With r²SCAN+U, we obtain for La2Cu2O5 (space group Pmmn) a volume of 16 Å³ per atom. Measurements on La2Cu2O5 (Pbam) find a volume of 12.52 Å³/atom (296 K, diffraction). With WC, we obtain for MgTe4Zn3 (space group P-43m) a volume of 30 Å³ per atom. With r²SCAN+rVV10, we obtain for NiRhSr2 (space group R3m) a volume of 30 Å³ per atom. With r²SCAN+rVV10, we obtain for S3SeU2 (space group R-3m) a volume of 28 Å³ per atom. With r²SCAN, we obtain for Tl2UO6 (space group P321) a volume of 15 Å³ per atom. Calculations on In3Ir4Pb3 (space group P2/m) (1 + 1 superlattice) with GGA-PBEsol yield a volume of 20 Å³ per atom. Calculations on IrNi2Zn8 (space group Cmmm) with r²SCAN yield a volume of 14 Å³ per atom. Calculations on LaMg2Pt2 (space group I4/mmm) with r²SCAN yield a volume of 21 Å³ per atom. Calculations on LaRu4Sb12 (space group Im-3) (-0.75% uniaxial strain along [001]) with GGA-PBEsol yield a volume of 23 Å³ per atom. With r²SCAN, we obtain for Sr2ScO3Cl (space group P4/nmm) a volume of 17 Å³ per atom. Calculations on BaCuMnTe3 (space group P2_1/m) with GGA-PBEsol yield a volume of 28 Å³ per atom. With HSE, we obtain for LiCuS (space group F-43m) a volume of 14 Å³ per atom.